Table 8. Electron affinity of some elements
Element	EA (kJ/mol)
Be	unbound
Tb	13
Os	104
N	unbound
Gd	20
Ce	58
Ta	32
Th	59
Ag	126
Pr	11